Task: estimate the LDA result for Cs4Ag2PAs in No. 38 (+1.6% biaxial strain in (100), no Poisson relaxation).
Answer: calculated bandgap 0.8 eV

Q: What does HSE give for CaZnOS in No. 186?
A: The calculated bandgap is 4.0 eV.
Measurements on it find a band gap of 3.7 eV (hexagonal).

Task: estimate the HISS result for C22H8S6 in P-1.
Answer: calculated bandgap 1.4 eV

Task: estimate the HSE result for TlAu(IO3)4 in No. 5.
Answer: calculated bandgap 3.2 eV

Q: What does SCAN give for Bi2SnS4 in Pnma?
A: The calculated bandgap is 0.9 eV.
In the lab, Bi2SnS4 (hexagonal) shows a band gap of 0.54 eV.

Q: What does HSE give for Rb3Tl3GeO8 in No. 166?
A: The calculated bandgap is 2.1 eV.

Task: estimate the HSE result for ScAgGa in No. 63.
Answer: calculated bandgap 0.0 eV

Task: estimate the HSE result for cubic BaCl2 in No. 225.
Answer: calculated bandgap 6.9 eV

Q: What does HSE give for TaCuPtPd in No. 119?
A: The calculated bandgap is 0.0 eV.

Q: What does SCAN+rVV10 give for Y3InS6 in No. 146?
A: The calculated bandgap is 2.3 eV.

Task: estimate the HSE result for RbBa2CrBr8 in No. 10.
Answer: calculated bandgap 3.0 eV

Q: What does r²SCAN give for Mn4BiSb3 in No. 25?
A: The calculated bandgap is 0.0 eV.

Q: What does MS2 give for MgPtH4 in No. 71?
A: The calculated bandgap is 0.0 eV.

Q: What does GGA-PBEsol give for HfBi2Sb in No. 36?
A: The calculated bandgap is 0.0 eV.

Task: estimate the HSE result for Ca4FeNi2C5 in No. 12 ((001) biaxial strain, ε = -3%) (remark: not the ground state).
Answer: calculated bandgap 0.0 eV

Q: What does WC give for Y3Au2Ag in No. 123?
A: The calculated bandgap is 0.0 eV.

Task: estimate the r²SCAN result for LiSr2BiO in P4/mmm.
Answer: calculated bandgap 0.3 eV

Task: estimate the r²SCAN result for CuIn2S4 in Fd-3m.
Answer: calculated bandgap 0.0 eV

Q: What does r²SCAN give for AgZn3 in No. 187?
A: The calculated bandgap is 0.0 eV.
When Ag0.25Zn0.75 (alloy, P63/mmc) is measured, the band gap is 0 eV (a metal, no gap).

Task: estimate the HSE06+D3(BJ) result for C2H4Sb4 in No. 14 ((010) biaxial strain, ε = -2%).
Answer: calculated bandgap 0.0 eV

Q: What does HSE give for LaCrSnO6 in No. 163?
A: The calculated bandgap is 2.0 eV.

Q: What does HSE give for AcAlNpO6 in No. 149?
A: The calculated bandgap is 3.6 eV.

Task: estimate the r²SCAN result for TiPo in P63/mmc.
Answer: calculated bandgap 0.0 eV

Q: What does HSE12s+SOC give for Ta6O in No. 12?
A: The calculated bandgap is 0.0 eV.

Task: estimate the HSE result for wurtzite GaP.
Answer: calculated bandgap 2.2 eV
As measured, GaP (P63mc) has a band gap of 2.19 eV (nanostructure, film, 10 K, photoluminescence excitation).

Task: estimate the HISS result for ZrAgZn2 in No. 216.
Answer: calculated bandgap 0.0 eV

Task: estimate the r²SCAN result for InAlO3 in No. 62.
Answer: calculated bandgap 3.2 eV

Q: What does r²SCAN give for Zn2Ta2O7 in No. 12?
A: The calculated bandgap is 3.9 eV.

Q: What does HSE give for ZnGa2Te4 in P-42m (on the lattice of ZnAl2Te4)?
A: The calculated bandgap is 1.4 eV.
When unstrained ZnGa2Te4 (defect chalcopyrite, I-4) is measured, the band gap is 1.35 eV (298 K).

Q: What does HSE give for InVO4 in No. 50?
A: The calculated bandgap is 2.4 eV.

Task: estimate the BLYP result for HfZrIr3Ni3 in Pmm2 (1 + 1 superlattice).
Answer: calculated bandgap 0.0 eV

Q: What does r2SCAN+rVV10 give for C15 LaCo2 in Fd-3m?
A: The calculated bandgap is 0.0 eV.